Calculated properties

crystal & symmetry & case & lab value & theory & remark & result \\
\hline
SnCuDy3S7 & #173 & - & - & r2SCAN & - & S 3p electron count per atom (filled states) 4.7; centroid of the occupied S 3p PDOS (E_VBM = 0) -2.68 eV \\
SnZrO4 & #119 & - & - & r2SCAN & - & rms atomic displacement of zirconium per Cartesian direction at 298 K 0.063 angstrom; rms atomic displacement of tin per Cartesian direction at 298 K 0.061 angstrom; rms atomic displacement of oxygen per Cartesian direction at 298 K 0.087 angstrom \\
AlCu6Sc & #200 & - & - & r2SCAN & - & interband contribution to ε2 at 3 eV 16; interband contribution to ε2 at 5 eV 8.1 \\
SnPt2S6 & #12 & Sn_i defect, in the growth that favours it most & - & r²SCAN+rVV10 with HSE06 band edges & further charges may be stable & formation energy with the Fermi level at midgap 1.81 eV \\
Sn4Al2Sr3 & #12 & - & - & r2SCAN & metallic, and in good metals electrons carry most of the heat & ratio of bulk to shear moduli (K/G) 1.69; longitudinal elastic wave velocity (vl) 3.87 km s⁻¹; shear wave velocity 2.23 km s⁻¹; average speed of sound 2.47 km s⁻¹; TD 238 K; lower limit of lattice thermal conductivity 0.48 W/mK \\
Be2SiO4 (beryllium silicate) & #122 & - & Be2SiO4 (R-3): bulk modulus 212.8 GPa (isotropic average of measured elastic constants) & r2SCAN & - & incompressibility 205 GPa \\
MoTlCs2F6 & #225 & - & - & r²SCAN+U shifted to the HSE06 gap & - & optical absorption edge at 10 μm⁻¹ (direct transitions only) 5.59 eV; direct optical absorption coefficient α at λ = 589 nm 0.00 per μm; theoretical maximum power conversion efficiency of a 0.5 μm thick solar cell from direct absorption 0.0 % \\
BaCm2Si3O10 & #11 & - & - & r2SCAN & - & Ba 5p electron count per atom (filled states) 5.9; centroid of the occupied Ba 5p PDOS (E_VBM = 0) -11.35 eV; per-atom curium 6d orbital population (occupied states) 1.1; center of gravity of occupied Cm 6d states relative to the valence band edge Ev -3.64 eV; per-atom curium 5f orbital population (occupied states) 7.1; center of gravity of occupied Cm 5f states relative to the valence band edge Ev -0.70 eV \\
Sn4ZnAg3Sr2 & #115 & - & - & r2SCAN & - & modulus of rigidity (G) 16.9 GPa; E 46.1 GPa; Poisson ratio (ν) 0.36; crystallographic density Dx 6.86 g/cc; bulk modulus −V(∂P/∂V) 56.3 GPa \\
HgHfO3 & R-3 & at 6 GPa & - & r2SCAN & - & volume per atom 13.1 Å3/atom \\
CoZr3Ge2 & #62 & - & - & r2SCAN & - & Zr 4d partial density of states at the Fermi level per eV per Zr atom 0.68; Co 3d partial density of states at the Fermi level per eV per Co atom 0.69; Ge 4s partial density of states at the Fermi level per eV per Ge atom 0.006; Ge 4p partial density of states at the Fermi level per eV per Ge atom 0.14 \\
PuScKBr6 & #163 & - & - & r²SCAN+rVV10 & - & electron density-of-states effective mass 4.6 m0; conduction band effective density of states Nc at 300 K 2.5e+20 cm^-3; separation between the lowest conduction band and the next one of the same spin 0.00 eV; energy separation to the opposite-spin conduction band minimum 0.32 eV; hole eff. mass 27 m0; DOS effective mass m*_DOS (holes) 15 m0 \\